DFT results

Crystal; Space group; Functional; Remark; Result; observed
SnSbBS4; P2_1; r2SCAN and r2SCAN+rVV10; -; "ε_inf 7.19; ionic contribution to the dielectric constant 16.4; refr. index 2.68; double refraction 0.563; R (below E_g) 0.208; electronic polarizability 26.3 Å³ per formula unit"; -
Ba4MnSn3O12; Im-3m; HSE; -; "ε_inf 4.80; refr. index 2.19; double refraction 0.000; R (below E_g) 0.139; electronic polarizability 36.2 Å³ per formula unit"; -
BaSr2F6; I4/mmm; HSE; -; "ε_inf 2.14; refr. index 1.46; double refraction 0.002; R (below E_g) 0.035; electronic polarizability 10.3 Å³ per formula unit"; -
BiSe2; C2/m; HSE; -; "ε_inf 14.6; refr. index 3.82; double refraction 0.532; R (below E_g) 0.343; electronic polarizability 16.8 Å³ per formula unit"; -
LiMgAs; F-43m; r²SCAN; -; "ε_inf 6.81; ionic contribution to the dielectric constant 4.47; refr. index 2.61; double refraction 0.000; R (below E_g) 0.199; electronic polarizability 9.22 Å³ per formula unit"; -
RbCd(CO3)F; P-6m2; r²SCAN; has imaginary modes; "ε_inf 2.71; refr. index 1.65; double refraction 0.143; R (below E_g) 0.060; electronic polarizability 8.86 Å³ per formula unit; highest longitudinal-optic (LO) polar mode frequency 1543 cm^-1"; -
SrAl2(PO4)2F2; P212121; HSE; -; "ε_inf 2.51; refr. index 1.58; double refraction 0.027; R (below E_g) 0.051; electronic polarizability 13.7 Å³ per formula unit"; -
HfSnF6; Fm-3m; r²SCAN; has imaginary modes; "ε_inf 2.26; ionic contribution to the dielectric constant 10.9; refr. index 1.50; double refraction 0.000; R (below E_g) 0.041; electronic polarizability 12.1 Å³ per formula unit"; -
AgMg2InS4; Cm; HSE; -; "ε_inf 4.72; refr. index 2.17; double refraction 0.006; R (below E_g) 0.137; electronic polarizability 24.9 Å³ per formula unit"; -
In2Zr3OF12; R-3m; r²SCAN; -; "ε_inf 3.16; ionic contribution to the dielectric constant 21.5; refr. index 1.78; double refraction 0.002; R (below E_g) 0.078; electronic polarizability 25.7 Å³ per formula unit"; -
BiNiCrO5; P-1; r2SCAN+U and HSE06; -; "ε_inf 5.12; ionic contribution to the dielectric constant 13.1; refr. index 2.26; double refraction 0.192; R (below E_g) 0.150; electronic polarizability 14.4 Å³ per formula unit"; -
Ba4La2Cu6O13; Fmmm; HSE; -; "ε_inf 4.85; refr. index 2.20; double refraction 0.204; R (below E_g) 0.141; electronic polarizability 49.0 Å³ per formula unit"; -
SiH3Te; P-1; r2SCAN+rVV10 shifted to the HSE06 gap; -; "ε_inf 32.3; index of refraction at 589 nm 1.51; long-wavelength Δn 7.455; optical birefringence at 589 nm 2.138; direct-transition absorption onset at α = 1 × 10⁴ cm⁻¹ 0.55 eV"; -
Sr2V3O9; P21/c; r2SCAN+U and HSE06; -; "ε_inf 3.86; ionic contribution to the dielectric constant 9.53; refr. index 1.96; double refraction 0.042; R (below E_g) 0.106; electronic polarizability 21.6 Å³ per formula unit"; -
HgIn2PaBr6; C2; r2SCAN+rVV10 shifted to the HSE06 gap; -; "ε_inf 21.6; long-wavelength Δn 5.148; optical birefringence at 589 nm 2.055; direct-transition absorption onset at α = 1 × 10⁴ cm⁻¹ 0.60 eV; calculated energy difference ΔE (absorption onset minus band gap) 0.07 eV"; -
RhGeS; P2_1; r²SCAN; -; "ε_inf 20.8; ionic contribution to the dielectric constant 7.04; refr. index 4.56; double refraction 0.123; R (below E_g) 0.410; electronic polarizability 10.2 Å³ per formula unit"; -
Ba(N3)2; P21/m; RPBE; -; ε_inf 2.81; -
eulytine-type BGO; -; r2SCAN+D3; -; ε_inf 4.24; electronic permittivity 4.335 (cubic eulytite, single crystal, 300 K, IR reflectivity)
Ba2NdSbO6; R-3; r²SCAN; -; "ε_inf 4.02; ionic contribution to the dielectric constant 18.2; refr. index 2.00; double refraction 0.016; R (below E_g) 0.112; electronic polarizability 18.9 Å³ per formula unit"; -
Li4NpO5; I4/m; r2SCAN and HSE06; -; "ε_inf 3.80; ionic contribution to the dielectric constant 10.9; refr. index 1.95; double refraction 0.021; R (below E_g) 0.104; electronic polarizability 11.3 Å³ per formula unit"; -
BaAu2SiTe4; I222; HSE; -; "ε_inf 8.12; refr. index 2.85; double refraction 0.409; R (below E_g) 0.231; electronic polarizability 43.6 Å³ per formula unit"; -
LiCd2AlTe4; Pmn2_1; r²SCAN; -; ε_inf 6.37; -
CuF3; Im-3; r2SCAN and HSE06; -; "ε_inf 4.15; ionic contribution to the dielectric constant 2.77; refr. index 2.04; double refraction 0.000; R (below E_g) 0.116; electronic polarizability 5.70 Å³ per formula unit"; -
MgCdZn2S4; I-42m; HSE; -; "ε_inf 4.76; refr. index 2.18; double refraction 0.002; R (below E_g) 0.138; electronic polarizability 23.0 Å³ per formula unit"; -